kieserite (MgSO<sub>4</sub>·H<sub>2</sub>O) was studied in r2SCAN, where its bulk modulus equals 58 GPa. Experimentally, it has a bulk modulus of 48.1 GPa (high-pressure XRD).

Within r2SCAN+rVV10, LiMg<sub>6</sub>AlO<sub>8</sub> (Fm-3m, No. 225) is found to have a bulk modulus of 168 GPa.